Simulation summary

[DFT (PBEsol)] TiHfCO (P4/mmm): intrinsic resistivity at 300 K = 19 μΩ cm
[DFT (r2SCAN)] ScRu2Be (Fm-3m): density ρ = 7.88 g cm⁻³, cohesive energy of the solid = 5.26 eV atom⁻¹, total density of states (TDOS) at EF = 0.69 per eV per atom
[AM05] TaMnMoP3 (R3) (remark: doubtful: it includes the strain energy of another functional's geometry): formation energy per atom = -0.7 eV atom⁻¹
[DFT (r2SCAN)] BaMgMnBi2 (P3m1): computed Eg^dir = 0.99 eV
[hybrid DFT (HSE06)] Na6H(CN2)2F (P-3m1): net magnetic moment μ = 0.0 μB/atom
[r2SCAN+U] Ba2CoMnO6 (C2/m): formation energy per atom = -2.2 eV atom⁻¹
[DFT (PBEsol)] Ir/Co4/Cu1/Ag1 at −1.5% strain: areal strain energy of the magnetic and capping films = 2.46 J/m²
[DFT (PBEsol)] O3-NaScO2 (remark: doubtful): lowest Γ-point phonon frequency excluding acoustic modes (imaginary reported as negative) = 177.6 cm-1, κl,avg (300 K) = 11.84 W m⁻¹ K⁻¹, lattice contribution to the thermal conductivity normal to the c axis at room temperature = 14.51 W m⁻¹ K⁻¹, κph ∥ c at room temperature = 6.492 W m⁻¹ K⁻¹, average lattice thermal conductivity of the isotopically pure crystal at room temperature = 11.84 W m⁻¹ K⁻¹
[DFT (PBE)] CsPtPb4 (P4/nbm): computed band gap = 0.0 eV
[DFT (r2SCAN)] CaRu4B4 (P42/n): density ρ = 7.30 g cm⁻³, cohesive energy of the solid = 6.19 eV atom⁻¹, total density of states (TDOS) at EF = 0.81 per eV per atom
[DFT (r2SCAN)] BaAgAs (P6_3/mmc): optical dielectric constant calculated with r2SCAN = 12.56
[PET-MAD-S 1.6 (machine-learned potential)] Cs2PtI6 (Fm-3m): V/N = 42 Å³ per atom [expt.: volume 38.59 Å³/atom (diffraction)]
[DFT (r2SCAN)] delta-Ni5Ga3: bulk modulus B = 188 GPa
[hybrid DFT (HSE06)] TlBiO2 (C2/c): computed band gap = 1.8 eV
[PET-OMAD-S (machine-learned potential)] B1 PbSe: Poisson's ratio (Hill) = 0.303, speed of sound (longitudinal, polycrystalline) = 3.027 km s⁻¹, polycrystalline shear wave velocity = 1.609 km s⁻¹, Debye temperature ΘD from the average sound velocity = 175.4 K [expt.: Poisson's ratio 0.27 (polycrystal, PECS sintered), longitudinal speed of sound 3200 m/s (300 K, ultrasonic pulse-echo), transverse speed of sound 1750 m/s (300 K, ultrasonic pulse-echo), Debye temperature 144 K]
[PET-OMat-S (machine-learned potential)] LaIrSi3 (I4mm), +2% biaxial strain in the (001) plane: E_strained − E_unstrained = 8.436 meV/atom, average of the two in-plane principal stresses (tension taken as positive) = 3.654 GPa
[a fit to the RPA's screening (on r2SCAN's bands)] B2C (P4/mbm): screening parameter = 1.34 Å⁻¹
[r2SCAN+rVV10] TiTcRuSb (F-43m): formation energy per atom = 0.0 eV atom⁻¹
[r2SCAN+rVV10] Tl2ZnFe(CN)6 (Fm-3m): computed Eg^dir = 2.65 eV
[hybrid DFT (HSE06)] monoclinic KClO3: computed Eg^dir = 7.14 eV [expt.: band gap 8.0 eV (reflection and photoemission yield spectra)]
[r2SCAN+U] Fe2F5 (C2/c): net magnetic moment μ = 0.0 μB/atom
[PBE+D3(BJ)] CuCl2 (Fm-3m): formation energy per atom = -0.1 eV atom⁻¹ [expt.: CuCl2 (C2/m): formation enthalpy -219.1 kJ/mol (298 K, tensimetry)]
[scattering in proportion to the density of states in r2SCAN with spin-orbit coupling] ZnUO4 (R-3m), temperature: 600, doping: 20: Seebeck coefficient at 600 K and an electron concentration of 10²⁰ cm⁻³ with a scattering rate proportional to the density of states = -525 uV/K, p-type Seebeck coefficient S (10²⁰ cm⁻³, 600 K, DOS-proportional scattering) = 494 uV/K
[DFT (r2SCAN)] Sc2MnCo4Al (R-3m): V/N = 13 Å³ per atom
[r2SCAN+rVV10] RaPdI6 (R-3): formation energy per atom = -0.8 eV atom⁻¹
[DFT (r2SCAN)] RuSi2P4 (Cm): formation energy per atom = -0.4 eV atom⁻¹
[r2SCAN+D4] MoP2Se2 (P6_3/mmc), anion: P: reaction energy for hydrolysis to PH3 = -0.70 eV per H₂O
[PBEsol+DMFT at 600 K with J = 0.32 eV and a fixed double counting] VTeS (C2/m), j: 0.32, double counting: fixed, kelvin: 600: percentage of magnetic-ion-derived states at the poorer edge of the DMFT gap Eg, reported as 0 if Eg is zero or set by a wide band = 0.0 %
[r2SCAN, for the best-conducting or the mean polarisation] Zr3Te (I-4), wavelength: 633, thickness: 10 (remark: above a zero of ε1 at 0.49 eV that is too damped to count): energy of the lowest-lying plasmon mode for the most conducting or the mean polarization = 17.85 eV
[DFT (PBE)] (11-20)-oriented GdInN2 surface (R-3m), 5.2 Å thick film: computed band gap = 0.0 eV
[r2SCAN+rVV10] KAuTe2 (P4/mbm): electron density-of-states effective mass = 4.89 m₀, lightest principal electron mass = 0.24 m₀, m*e along the heaviest axis = 2.81 m₀, energy of the next band above the CBM at the same k-point, relative to the CBM = 0.02 eV, m*_DOS,h = 3.08 m₀, smallest principal effective mass of holes = 0.74 m₀
[DFT (r2SCAN)] Rb3SiF7 (P4/mbm): computed Eg^dir = 6.82 eV